AlZn8Ag4 in Pmm2 by r²SCAN → dNN(Zn–Al) 2.58 Å, nearest-neighbour Zn–Zn distance 2.62 Å, dNN(Ag–Zn) 2.71 Å, nearest-neighbour Ag–Ag distance 2.78 Å
TaBO4 in I4_1/amd by r2SCAN shifted to the HSE06 gap → refractive index at 589 nm (E ⊥ c) 2.11, refractive index for 589 nm light polarised parallel to the c-axis 2.17
Pd2NdGe in Pnma by r²SCAN → reflectance at 450 nm 45 %, reflectance at 550 nm 55 %, reflectance at 633 nm 56 %, reflectance at 650 nm 56 %
InRb3P2 in P-1 by r2SCAN+rVV10 → conduction-band effective mass 19° off the bc-plane normal 0.22 m0, electron effective mass at 4° from [1−1−1] 0.23 m0, electron effective mass at 14° from [01−1] 0.28 m0
HgTlCl3 in Pnma, r2SCAN+rVV10 optimized structure by HSE06 with spin-orbit coupling → calculated band gap 3.42 eV; vs measured: band gap = 2.74 eV (single crystal, 292 K, optical absorption edge)
Zr4CP2N in P-3m1 by r²SCAN → Fermi-level DOS projected onto Zr 4d orbitals (per eV per Zr atom) 0.63, Fermi-level DOS projected onto C 2p orbitals (per eV per C atom) 0.089, Fermi-level DOS projected onto P 3p orbitals (per eV per P atom) 0.12, Fermi-level DOS projected onto N 2p orbitals (per eV per N atom) 0.046
CaLa3Sn2 in Ibam by r²SCAN → N(EF) with SOC 0.38 per eV per atom
Zr2HfAl4C6 in R-3m, neutral vacancy on the carbon sublattice (V(C)) (next to 3 Al and 3 Zr), supercell size: 52 atoms by r²SCAN → mean radial shift ⟨Δr⟩ of the defect's first neighbours (negative if inward) 0.109 Å, largest host-atom relaxation distance 0.158 Å